Calculated properties

According to the RPA on the volume (on PBEsol's orbitals), HgB2S4 in #148 has a V_RPA of 24.41 Å3/atom. At the optB88-vdW level, body-centered cubic Li (-4.5% biaxial (001) strain at constant perpendicular cell length) shows an electronic density of states near the Fermi level (within about 0.2 eV) of 0.474 states/eV per atom, a Fermi velocity averaged over the Fermi surface of 8.214 10⁵ m/s, a ħω_p (directional average) of 6.928 eV, a Drude ħω_p (ab-plane component) of 6.948 eV, a Drude plasma energy ħω_p along the c axis of 6.888 eV and a (ρλ)_avg over directions of 8.787 10⁻¹⁶ Ω m². As measured, unstrained Li (Im-3m) has a plasma energy of 6.4 eV (Drude fit to optical data) and a plasma energy of 6.4 eV (by fitting optical data). At the DFT (PBEsol) level, GaAl3N4 in #121 ((100) plane strained biaxially by -4.5%) shows a compression modulus of 236 GPa. According to r2SCAN+rVV10, VMnNi6 in #123 has an energy of the lowest non-ferromagnetic order relative to the ferromagnetic state of 86 meV per magnetic atom. At the r2SCAN meta-GGA level, CaZn3 in #194 shows a smallest principal plasma frequency of 5.21 eV, a largest plasma energy ħω_p along any direction of 6.53 eV, a Fermi velocity (RMS average) of 7.90 10⁵ m/s, an electron mean free path–resistivity product λρ_0 of 12.5 10⁻¹⁶ Ω m², a product of bulk resistivity and mean free path along the most favourable axis of 9.9 10⁻¹⁶ Ω m² and a product of bulk resistivity and mean free path along the least favourable axis of 14.3 10⁻¹⁶ Ω m². At the LAK level, InCuS2 in #156 shows a theoretical direct gap Eg,dir of 1.087 eV. In the lab, InCuS2 (I-42d) shows a band gap of 1.5 eV (optical absorption and thermoreflectance). At the DFT (PBE) level, Ag2BaS2 in #164 shows a magnetization M of 0.00 μB per atom. According to DFT (PBEsol), MgCdSe2 in R-3m has a Hill shear modulus of 36.44 GPa, a Young's modulus (Voigt–Reuss–Hill average) of 92.79 GPa, a C11 of 117.9 GPa, a C12 of 41.30 GPa and a C13 of 45.41 GPa. According to r2SCAN meta-GGA, K3BaMgSi in #164 (remark: the magnetic order is undecided) has a largest local moment of 0.08 Bohr magnetons, a magnetization of 0.00 T, a magnitude of the spin polarisation P at the Fermi energy of 0.0 % and an energy of the lowest non-ferromagnetic order relative to the ferromagnetic state of 4 meV per magnetic atom. According to HSE06 hybrid DFT, Ca5Y4Te11 in #166 has a theoretical min. direct gap of 2.49 eV. At the DFT-LDA level, NbFeAs in #216 shows a frequency of the lowest Γ-point optical mode (negative values denote imaginary frequencies) of 238.1 1/cm. At the HSE06 hybrid DFT level, Cs2SeBr6 in #164 shows a theoretical min. direct gap of 2.76 eV. At the r2SCAN meta-GGA level, a neutral vacant N site in alpha-NaFeO2-type SrHfN2 shows a total magnetic moment change ΔM upon vacancy formation of 0.00 Bohr magnetons. According to r2SCAN+D4, averaged at 300 K, Hg4As2ICl in #51 has an average hole effective mass of 0.44 m₀. At the r2SCAN meta-GGA level, RbBiO2 in #15 shows a volumetric mass density of 6.34 g/cm^3 and a cohesive energy (E_coh) of 3.64 eV atom⁻¹. At the MACE-MPA-0 (machine-learned potential) level, Mg2GeSiO6 in R3 (R3 order with 12% unlike pairs) shows an E_form of -2.44 eV atom⁻¹.